Computed values

Formula  Space group  Functional  Remark  Net moment [μB per atom]  experiment
TlCuCoWO$_6$  P1  r2SCAN+U  the magnetic order is undecided  0.0  -
PF$_5$  P6$_3$/mmc  r2SCAN+D4  -  0.0  -
Tl$_8$B$_2$Se$_6$BrCl  P1  DFT-r2SCAN  -  0.0  -
Lu$_2$MgSe$_4$ (lutetium magnesium selenide)  P2/m  r2SCAN+rVV10  -  0.0  -
TlAuS (thallium gold sulfide)  Cmcm  r2SCAN+rVV10  -  0.0  -
HoCuSi (holmium copper silicide)  P6$_3$/mmc  DFT-PBE  4f moments left out  0.0  saturation moment per atom 3.157 μB (in a saturating field, magnetization)
Na$_2$PbS$_2$ (sodium lead sulfide)  P$\bar{3}$m1  DFT-r2SCAN  -  0.0  -
intermetallic ThUPdPt$_5$  P4/mmm  r2SCAN+rVV10  the magnetic order is undecided  0.0  -
ReRu$_2$B$_5$ (rhenium ruthenium boride)  P$\bar{6}$m2  DFT-r2SCAN  -  0.0  -
CsCuF$_3$ (cesium copper fluoride)  I4/mcm  DFT-r2SCAN  -  0.0  -
intermetallic AgZnIn$_4$  I422  DFT-r2SCAN  -  0.0  -
LiInMo$_3$O$_8$ (lithium indium molybdenum oxide)  P3m1  r2SCAN+U  -  0.0  -
LuAu4  I4/m  r2SCAN+rVV10  -  0.0  -
K$_5$Pd$_2$As$_2$ (potassium palladium arsenide)  Cmcm  r2SCAN+rVV10  -  0.0  -
BaCa$_2$RhO$_5$ (barium calcium rhodium oxide)  Immm  DFT-r2SCAN  -  0.0  -
intermetallic LiHfPdTl  F$\bar{4}$3m  r2SCAN+rVV10  -  0.0  -
CuAlSi2N4  I-4  DFT-r2SCAN  -  0.0  -
Na$_2$MoCl$_4$ (sodium molybdenum chloride)  P4/mmm  r2SCAN+U+rVV10  -  0.0  -
Na$_2$Mg$_2$OS$_2$  I4/mmm  r2SCAN+rVV10  -  0.0  -
CaSiP  Cmcm  DFT-r2SCAN  -  0.0  -
WCrRe$_2$B$_2$ (tungsten chromium rhenium boride)  Fmm2  DFT-r2SCAN  -  0.2  -
SrEuTi2O5  P4/mmm  DFT-r2SCAN  the magnetic order is undecided  0.8  -
intermetallic Na$_3$LiPb  R3m  r2SCAN+rVV10  -  0.0  -
AsI$_3$  R$\bar{3}$  rev-vdW-DF2  -  0.0  -